r2SCAN gives Nb₄RuIr₃ intermetallic in Pmmm a L* (CIELAB colour) of 81, a CIELAB a* of -2, a CIELAB b* (+ yellow, − blue) of -3 and a C* value in CIELAB color space of 4.

LDA gives Na2SrMgBi2 in P-4m2 a volume of 32.5 Å3/atom.

r2SCAN gives NaAu₂ intermetallic in Fd3̄m a plasma frequency ω_p of 5.8 eV, an rms Fermi velocity of 1.04 ×10⁶ m/s, a D(E_F) including both spins of 0.24 per eV per atom, a λ of 0.30, a λ_tr of 0.30 and an energy below which phonons contribute 50% of the transport coupling constant λ_tr of 7.0 meV.

PET-MAD-S 1.6 (machine-learned potential) predicts that ScPd₆Pb₂ intermetallic in P6̄2m (remark: without LO-TO splitting) has a highest phonon wavenumber at q = 0 (without LO–TO splitting) of 245 cm⁻¹.

r2SCAN predicts that Sc₂Mn₃Ir intermetallic in C2/m has a C11 of 172 GPa, a C12 of 53.4 GPa, a C13 of 56.3 GPa, a C22 of 168 GPa, a C23 of 63.5 GPa and a C33 of 236 GPa.

r2SCAN predicts that the strontium manganese rhenium nitride Sr₂MnReN₄ in Pmmn has an E_f of -0.80 eV atom⁻¹.

r2SCAN predicts that TbPt₂Cu₃ intermetallic in P6/mmm (remark: 4f moments left out) has a net magnetic moment μ of 0.00 Bohr magnetons per atom.

When unstrained LaCoGe (P4/nmm) is measured, the volume is 20.60 Å³/atom (diffraction). rVV10 gives the lanthanum cobalt germanide LaCoGe in P4/nmm ((001) in-plane biaxial strain of -1.5%) a volume of 20.8 Å3/atom.

PET-OMAD-S (machine-learned potential) predicts that the hafnium tungsten gallium carbide HfWGaC in P3̄m1 has a single-crystal elastic constant C44 of 127.4 GPa, a Hill-averaged Poisson ratio of 0.248, a longitudinal wave speed c_L in a polycrystal of 4.877 km s⁻¹, an isotropic aggregate V_S of 2.823 km s⁻¹ and a θ_D from the mean sound velocity of 383.1 K.

r2SCAN gives the yttrium platinum aluminum germanide YPtAl₄Ge₂ in R3̄m an Y-4d N(E_F) per eV per Y atom of 0.28, a Pt-5d N(E_F) per eV per Pt atom of 0.081, an Al-3p N(E_F) per eV per Al atom of 0.14, a Ge-4s N(E_F) per eV per Ge atom of 0.008 and a Ge-4p N(E_F) per eV per Ge atom of 0.14.

r²SCAN+rVV10 predicts that C₁₈H₁₂F₄I₂N₂ in P1̄ has a magnitude of e²qQ/h at the I site of 2229 MHz and a maximum iodine nuclear quadrupole resonance (NQR) frequency of 668 MHz.

r2SCAN predicts that DyPd2Si2 in I4/mmm has a modulus of rigidity (G) of 59.2 GPa, a Young's modulus (Y) of 156 GPa, a Poisson ratio (ν) of 0.32, a crystallographic density D_x of 8.49 g cm⁻³, an incompressibility K of 142 GPa and an A_U of 0.28.

r2SCAN predicts that Sc₆TcTl₂ intermetallic in P6̄2m has a ħω_p (intraband, unscreened) of 2.20 eV, a minimum unscreened plasma energy over polarizations of 1.27 eV, a lowest plasmon frequency of 13.11 eV, a −ε′/ε″ (633 nm) of 0.08, an α_s (opaque sample) of 46 % and a luminous transmittance T_lum for a 10 nm thin film of 33 %.

In the lab, TiAu2 (I4/mmm) shows a volume of 16.74 Å³/atom (diffraction). r2SCAN gives TiAu₂ intermetallic in I4/mmm a volume of 16.9 Å3/atom.

r2SCAN gives FeNi₃Rh₂ intermetallic in C2/m a V_zz at the Fe nucleus of 3.81 ×10²¹ V/m², a η_Q(Fe) of 0.39, a V_zz at the Rh nucleus of -1.19 ×10²¹ V/m² and a η_Q(Rh) of 0.02.

r²SCAN with HSE06 band edges gives phosphorus at the silicon position (P_Si) in BeCu₂Se₄Si in I4̄2m an ε(+1/0) − E_v of 0.62 eV, an E_c − ε(+1/0) of 1.08 eV, an ε(0/-1) − E_v of 0.97 eV and an E_c − ε(0/-1) of 0.73 eV.

r2SCAN gives the magnesium gold phosphide MgAuP in P3m1 a plasma frequency of 3.94 eV, an rms Fermi velocity ⟨v_F²⟩^(1/2) of 8.07 ×10⁵ m/s, a ρλ of 25.9 ×10⁻¹⁶ Ω m², a ħω_p,min of 3.50 eV, an ω_p,max of 4.15 eV and a figure of merit ρλ along the optimal transport axis of 24.6 ×10⁻¹⁶ Ω m².

In experiments on Zn0.75Mg0.25S (alloy, P63mc), the band gap is 3.95 eV (film, 300 K, optical transmission). HSE06 predicts that MgZn3S4 in Pm has a calculated smallest direct band-gap energy E_g,dir of 3.58 eV and a calculated E_g (with SOC) of 3.57 eV.

r2SCAN predicts that Cu₂In₂S₆Si in Cc has a mean Cu Bader volume of 14.2 Å3, a mean In Bader volume of 17.9 Å3, a mean Si Bader volume of 5.2 Å3 and a mean S Bader volume of 26.5 Å3.

r2SCAN predicts that CGdPRu₂ in Cmcm has a shortest Ru–C distance of 1.86 Å, a shortest Ru–P distance of 2.43 Å and a shortest Gd–C distance of 2.64 Å.

r²SCAN with HSE06 band edges gives a silicon antisite on the nitrogen site (Si_N) in Ba₅N₆Si₂ in P2₁2₁2₁ (4a site (0.14, 0.56, 0.56), in equilibrium with the host's decomposition products) (remark: further charges may be stable) a formation energy (charge +2, Fermi level at VBM) of 3.62 eV, a formation energy (charge +1, Fermi level at VBM) of 4.73 eV, a formation energy (charge 0, Fermi level at VBM) of 6.28 eV and a formation energy (charge -1, Fermi level at VBM) of 7.77 eV.

r2SCAN predicts that ScTa₅Ru₆ intermetallic in Cmmm has a Sc-3d N(E_F) per eV per Sc atom of 0.24, a Ta-5d N(E_F) per eV per Ta atom of 0.88 and a Ru-4d N(E_F) per eV per Ru atom of 0.72.

PBEsol predicts that tantalum tetratelluride (TaTe₄) in P4/mcc (+1.12% shear deformation between [110] and [001]) has a minimum optical phonon frequency ω_min at the Γ point (imaginary modes negative) of 46.69 cm⁻¹.

r2SCAN predicts that ordered IrGa₀.₇₅Al₀.₂₅ in P4/mmm has a real permittivity ε′ at 633 nm of 2.4 and an imaginary permittivity ε″ at 633 nm of 17.

r²SCAN+rVV10 shifted to the HSE06 gap predicts that C₃₂H₃₄N₂O₂S₂ in P1̄ has a calculated absorption edge offset above E_g of 0.40 eV, an absorption threshold for vertical transitions at α = 10 μm⁻¹ of 1.51 eV, an optical absorption coefficient for vertical transitions at a wavelength of 589 nm of 0.38 per μm and an ideal solar cell efficiency for a 0.5 μm thick absorber with direct absorption only of 15.0 %.

r2SCAN gives copper(I) hexafluoroarsenate (CuAsF₆) in P3̄1c a basal-plane hole effective mass of 25 m₀ and an effective hole mass along the crystallographic c axis of 7.5 m₀.

r2SCAN predicts that Ca2Au3Zn4Sn in P-4m2 has an E_f of -0.49 eV atom⁻¹.

r²SCAN with HSE06 band edges gives a palladium self-interstitial (Pdᵢ) in palladium(II) sulfate (PdSO₄) in C2/c a no-phonon line energy for hole trapping by the defect in charge state 0 of 1.84 eV, a reorganization energy for hole capture by the q = 0 defect of 0.89 eV, a mean phonon energy E_ph for capture of a hole by the 0 charge state of 45 meV, a classical barrier ΔE_b for non-radiative hole capture in the 0 charge state of 0.25 eV, a PL peak position for radiative hole capture by the 0 charge state of 0.95 eV and a full width at half maximum of the emission band at 300 K for hole capture at charge 0 of 0.56 eV.

PBE0 gives tungsten at the hafnium position paired with yttrium at the zirconium position (W_Hf–Y_Zr) in ordered Hf₀.₅Zr₀.₅O₂ in Pc (ordered alloy phase) (remark: some electrons of W_Hf–Y_Zr(-5) may be the host's own; some electrons of W_Hf(-4) may be the host's own) an E_bind (energy released on pairing) for (W_Hf-Y_Zr)⁻⁵ formed from W_Hf⁻⁴ + Y_Zr⁻¹ of -0.36 eV.

WC predicts that ScMo₅ intermetallic in C2/m ((001) in-plane biaxial strain of -1.5%) has a calculated bandgap energy of 0.00 eV.

r2SCAN gives MgTa₂Co₂ intermetallic in P4/mbm a mean net atomic charge of Mg from Bader analysis of 1.54 e, a mean net atomic charge of Ta from Bader analysis of 0.66 e and a mean net atomic charge of Co from Bader analysis of -1.43 e.

r2SCAN predicts that a neutral lanthanum vacancy (V_La) in La₃Ga₄Al₇ intermetallic in C2/m (La-rich chemical potentials, position 4i, (x, y, z) = (0.32, 0, 0.31)) has a formation energy before relaxation of 3.34 eV.